monoclinic C14H10O8 in C2/c, #15
functional: HSE
calculated Eg (direct): 2.05 eV
calculated electronic band gap Eg with SOC included: 2.02 eV

triclinic KSbIF3 in P-1, #2
functional: HSE
calculated Eg (direct): 4.20 eV
calculated electronic band gap Eg with SOC included: 3.90 eV
calculated smallest same-k valence-to-conduction gap with SOC: 3.93 eV

trigonal SrSi4O9 in P321, #150
functional: HSE
calculated Eg (direct): 6.62 eV
calculated electronic band gap Eg with SOC included: 6.62 eV

monoclinic NaK2SbCl6 in P21/c, #14
functional: HSE
calculated Eg (direct): 4.27 eV
calculated electronic band gap Eg with SOC included: 4.01 eV
calculated smallest same-k valence-to-conduction gap with SOC: 4.09 eV

C8H7N9O8 in P-1
functional: r2SCAN+rVV10
calculated Eg (direct): 2.99 eV

Ag2GaAlTe4 in I-4
functional: HSE
calculated Eg (direct): 1.59 eV
calculated electronic band gap Eg with SOC included: 1.37 eV

YClF2 in Cmcm
functional: HSE06+D3
calculated Eg (direct): 6.66 eV
calculated electronic band gap Eg with SOC included: 6.65 eV
D_calc: 3.47 g/cm3
decomposition energy ΔEd (compound minus competing phases): 46 meV per atom

triclinic C10H14CdN4O4 in P-1, #2
functional: HSE
calculated Eg (direct): 6.02 eV
calculated electronic band gap Eg with SOC included: 5.99 eV

monoclinic Re2Yb3O10 in C2/m, #12
functional: HSE
calculated Eg (direct): 0.76 eV

orthorhombic YbF3
functional: r²SCAN
calculated Eg (direct): 1.07 eV
calculated electronic band gap Eg with SOC included: 0.75 eV

monoclinic FeBiLaCaO6 in Pc, #7
functional: HSE
calculated Eg (direct): 1.29 eV

MgCr2O4 in Fd-3m
functional: vdW-DF-cx
calculated Eg (direct): 1.71 eV
experimental value: MgCr2O4 (Fd-3m): optical gap = 1.95 eV (nanostructure, diffuse reflectance)